Within r²SCAN+rVV10 with HSE06 band edges, antisite Te on the W sublattice in 2H-WTe₂ is found to have a double acceptor level (−1/−2) above Ev of 0.87 eV and a double acceptor level (−1/−2) below Ec of 0.37 eV.
Within r²SCAN+U+rVV10, MnInCl₆ (C2, no. 5) is found to have an EFG Vzz (Mn) of 5.21 ×10²¹ V/m², a ηQ(Mn) of 0.01, a magnitude of the Mn quadrupole coupling constant of 41.6 MHz, a highest Mn NQR frequency of 12.5 MHz, an EFG Vzz (In) of -3.94 ×10²¹ V/m² and a ηQ(In) of 0.46.
Within r2SCAN meta-GGA, Rb4Np3PuO12 (Fmmm) is found to have a volume of 16.2 Å³ per atom.
Within r2SCAN meta-GGA, Be₂GeON₂ (P2₁, no. 4) is found to have a density ρ of 4.37 g/cm3, an energy relative to the most stable decomposition products of 67 meV per atom and a cohesive energy (E_coh) of 5.42 eV/atom.
Within r2SCAN meta-GGA, Ta₄V₂C₃As₃ (C2/c, no. 15) is found to have a highest spin moment in any atom-centred sphere of 0.64 μB.
Ti₂MoC₃ (P6₃/mmc, no. 194) was studied in r2SCAN meta-GGA, where its shear modulus μ equals 216 GPa and its elastic modulus equals 521 GPa.
Within MACE-MPA-0 (machine-learned potential), ordered W₀.₅Mo₀.₅Al (Pm, no. 6) is found to have a lowest Γ-point phonon frequency excluding acoustic modes (imaginary reported as negative) of 120.6 cm⁻¹.
Within SevenNet-0 (machine-learned potential), ordered Ga₀.₆Al₀.₄P₀.₈As₀.₂ (R3m, no. 160) is found to have a G_Hill of 30.35 GPa, a Hill-averaged Young's modulus of 80.24 GPa, a C11 of 118.4 GPa, a C12 of 54.89 GPa, a C13 of 50.17 GPa and a C33 of 128.5 GPa.
Within r2SCAN meta-GGA, Y₂GaAs (Cmcm, no. 63) is found to have a volume of 24.5 Å³ per atom.
ScHfB₄ (P6/mmm, no. 191) was studied in PBEsol+SOC, where its resistivity at room temperature with current parallel to a equals 6.6 μΩ·cm and its electrical resistivity along the c axis at room temperature equals 7.6 μΩ·cm.
CuSn3O4 (Amm2) was studied in rVV10, where its lowest Γ-point phonon frequency excluding acoustic modes (imaginary reported as negative) equals 64.42 cm⁻¹.
ZnMnSe2 (P3m1) was studied in r²SCAN and PBEsol+U, where its wavenumber of the most intense infrared band equals 223 cm⁻¹, its integrated intensity of the strongest infrared absorption band equals 221 km/mol, its infrared intensity sum equals 670 km/mol and its maximum polar-mode LO frequency ωLO equals 251 cm⁻¹.
Experiment gives CoPt (P4/mmm) a net moment of 1.2 μB/atom. fct CoPt was studied in DFT-LDA, where its net magnetization equals 1.07 μB per atom.
Within r²SCAN+U, BiMnO3 (C2/c) is found to have an energy above the convex hull of 23 meV per atom and a spin-orbit-corrected formation energy per atom of -1.594 eV/atom.
An ultrathin sheet of Bi₂Te₃ (R3m, no. 160) (3-layer slab) was studied in DFT-LDA, where its cleavage energy equals 0.28 J/m^2.
Pd₂Cu (I4/mmm, no. 139) was studied in r2SCAN meta-GGA, where its σ_abs/V for a small spherical nanoparticle in water at λ = 400–700 nm equals 19 μm²/μm³ and its σ_abs/V for a small spherical nanoparticle in water at λ = 700–1350 nm equals 3.8 μm²/μm³.
La4Ti5Te3O24 (P1) was studied in r²SCANh, where its high-frequency dielectric constant equals 4.25, its lowest zone-centre optical mode frequency equals 57 cm⁻¹ and its frequency of the highest optical mode at the Γ point (LO–TO splitting included) equals 833 cm⁻¹.
CuNiPt₆ (I4/mmm, no. 139) was studied in DFT (PBEsol), where its heat of formation equals -0.05 eV/atom.
Na2Cu2Se3 (C2/m) was studied in r2SCAN meta-GGA, where its worst-axis resistivity scaling figure of merit ρ0 × λ equals 76.0 ×10⁻¹⁶ Ω m².
Within a fit to the RPA's screening (on r²SCAN's bands), chalcopyrite AgInSe₂ (I4̄2d, no. 122) is found to have an inverse screening length of 1.17 Å⁻¹.
LaNiGe₂ (Cmcm, no. 63) was studied in SevenNet-l3i5 (machine-learned potential), where its volume equals 19.6 Å³ per atom.
half-Heusler LiZnAs was studied in G0W0 from r²SCAN (with r²SCAN's spin-orbit coupling added), where its calculated G0W0+SOC direct band gap equals 1.69 eV and its calculated Eg,dir − Eg (G0W0+SOC) equals 0.00 eV.
Within r²SCAN+rVV10, the (001) surface of KEuCu2Te4 (P4mm) (ending in half a plane of K over 2 Te) is found to have a work function φ of 1.45 eV.
Within r2SCAN meta-GGA, La₂Rh (Pnma, no. 62) is found to have a Drude plasma frequency of 2.81 eV, a square root of the mean-square Fermi velocity of 3.27 ×10⁵ m/s, a λ × ρ0 of 21.7 ×10⁻¹⁶ Ω m², a ħω_p,min of 2.67 eV, a highest plasma frequency ωp in any direction of 3.07 eV and a product of bulk resistivity and mean free path (ρ0λ) along the optimal axis of 17.5 ×10⁻¹⁶ Ω m².
In the lab, Li2AuSb (F-43m) shows a volume of 16.71 Å³/atom (diffraction). Within DFT (PBEsol), Li2AuSb (F-43m) is found to have a volume of 17.2 Å³ per atom.
Within DFT-LDA, ordered VSi₀.₂₅Ge₀.₇₅ (R3, no. 146) (remark: doubtful: it includes the strain energy of another functional's geometry) is found to have an enthalpy of mixing ΔH_mix from the P213 end members VGe and VSi of 6.328 meV per atom.
Within r2SCAN meta-GGA, Ca2LaCu4Si4 (Immm) is found to have a Ca 3d projected DOS at the Fermi level (states/eV per Ca atom) of 0.38, a La 5d projected DOS at the Fermi level (states/eV per La atom) of 0.69, a La 4f projected DOS at the Fermi level (states/eV per La atom) of 0.076, a Cu 3d projected DOS at the Fermi level (states/eV per Cu atom) of 0.13 and a Si 3p projected DOS at the Fermi level (states/eV per Si atom) of 0.47.
Within r2SCAN meta-GGA, YMg₄Pd₁₅ (P4/mmm, no. 123) is found to have an Y 4d projected DOS at the Fermi level (states/eV per Y atom) of 0.51 and a Pd 4d projected DOS at the Fermi level (states/eV per Pd atom) of 0.90.
The (110) surface of CsCl-type SmCd (Pm-3m) (ending in SmCd over SmCd) was studied in r2SCAN meta-GGA, where its work function φ equals 3.46 eV.
Within r²SCAN+U, NaZr₂VF₁₁ (C2/m, no. 12) is found to have a K/G of 2.46, a longitudinal sound velocity vL of 5.49 km/s, a transverse sound velocity of 2.82 km/s, a Debye velocity of 3.16 km/s, a Debye characteristic temperature of 386 K and a κph,min of 1.0 W/mK.
Within r2SCAN meta-GGA, CaCN2 (R-3m) is found to have a Ca RMS displacement per axis at 298 K of 0.098 Å, a C RMS displacement per axis at 298 K of 0.095 Å and a N RMS displacement per axis at 298 K of 0.110 Å.
Within r²SCAN+rVV10, Rb2MnZrS4 (Fddd) is found to have a mean Bader charge on rubidium atoms of 0.84 e, a mean Bader charge on manganese atoms of 1.14 e, a mean Bader charge on zirconium atoms of 1.98 e and a mean Bader charge on sulfur atoms of -1.20 e.